With r2SCAN+rVV10, we obtain for CsAgTeS3 (No. 14) an elastic constant (C46) of -2.0 GPa. Calculations on Ba2RhIn (Cm) with r2SCAN+rVV10 yield a volume of 39 Å³ per atom. Calculations on Tl3CeBi3S8 (No. 166) with r2SCAN shifted to the HSE06 gap+SOC yield a refractive index at long wavelengths of 3.25, an electronic permittivity of 10.6, a refractive index at 589 nm of 4.01, a birefringence at long wavelengths of 0.037, a birefringence at 589 nm of 0.018 and an onset of direct absorption at 1 per μm of 1.41 eV. Calculations on ZrNCl (zirconium chloronitride) (No. 129) with hybrid DFT (HSE06) yield a calculated smallest direct gap of 3.501 eV. In the lab, ZrNCl (R-3m) shows a smallest direct gap of 3.4 eV (at an unstated temperature, by optical absorption). Calculations on MnCu4In (No. 186) with DFT (r2SCAN) yield a shear modulus of 47 GPa and a Young's modulus of 126 GPa. Calculations on C14H18Ag2I4N2 (No. 2) with r2SCAN+rVV10 yield a nearest neighbours (C–H) of 1.08 Å, a nearest neighbours (C–N) of 1.35 Å and a nearest neighbours (Ag–I) of 2.85 Å. Calculations on ZnFeP2O7 (P-1) (at 600 K) with r2SCAN+U yield a median free path (heat carriers) of 2.9 nm, a median speed (heat carriers) of 2.8 km/s and a median lifetime (heat carriers) of 1.1 ps. With r2SCAN+rVV10, we obtain for Ba2LaGaSe5 (No. 36) an electron density of states mass of 0.33 m_e, an effective density of conduction states at 300 K of 4.8e+18 per cm³, a distance to the next conduction band of 0.47 eV, a hole mass of 0.86 m_e, a hole density of states mass of 1.3 m_e and an effective density of valence states at 300 K of 3.8e+19 per cm³. Calculations on the R3m GeTe(11-20)/I4/m Ba2CaWO6(112) interface with r2SCAN+rVV10 with HSE06 band edges yield a valence offset (film less substrate) of 3.76 eV and a conduction offset (film less substrate) of 0.219 eV. Calculations on Zr3Ni4Al2 (No. 12) with DFT (r2SCAN) yield a plasma frequency of 3.18 eV, a rms Fermi velocity of 2.88 ×10⁵ m/s, a resistivity times mean free path of 15.4 ×10⁻¹⁶ Ω m², a lowest plasma frequency of 2.46 eV, a highest plasma frequency of 3.98 eV and a resistivity times mean free path along best axis of 10.5 ×10⁻¹⁶ Ω m². With r2SCAN with HSE06 band edges, we obtain for Pb on GaP(110) (remark: this method failed a lab check: a barrier's change between two contacts on one III–V crystal; this method failed a lab check: a barrier's change between two nitrides or other such compounds on Si or Ge) an electron barrier of 1.45 eV and a hole barrier of 0.783 eV. With DFT (r2SCAN), we obtain for Pd8Ge2Se (No. 12) a width of hyperbolic range of 0.00 eV and a mean interband ε2 from 800 to 2500 nm of 34. Calculations on Nb2Pd3 (No. 71) with r2SCAN+SOC yield a volume of 16 Å³ per atom. With PBEsol+SOC, we obtain for CuAu-type NaBi a superconducting gap of 0.056 meV, a London penetration depth of 43 nm, a coherence length of 2600 nm, a Sommerfeld coefficient with phonon enhancement of 2.2 mJ/(K² mol of formula units), a states of both spins at Fermi level of 0.31 per eV per atom and a plasma energy of 5.6 eV. With DFT-PBEsol, we obtain for Ti2As (I4/mmm) a volume of 15 Å³ per atom. Calculations on p-type transport in SmAgPb (No. 186) with r2SCAN+SOC (remark: The undoped crystal's own electrons and holes change the coefficient by 10 μV/K or more up to 10²⁰ per cm³ at 300 K, up to 10²⁰ at 600 K and up to 10²¹ at 900 K, and the second set's often at heavier doping and lower temperature too. Those values, of which some even have their sign reversed, hang on the overlap, and on giving electrons and holes the same relaxation time. r2SCAN can close a real gap. In the DFT code and without spin-orbit coupling, HSE06 gives these bands no gap) yield a Seebeck coefficient at 900 K (doping 1e+18 per cm³) of -32 μV/K, a Seebeck coefficient at 900 K (doping 1e+19 per cm³) of -32 μV/K, a Seebeck coefficient at 900 K (doping 1e+20 per cm³) of -27 μV/K and a Seebeck coefficient at 900 K (doping 1e+21 per cm³) of 32 μV/K.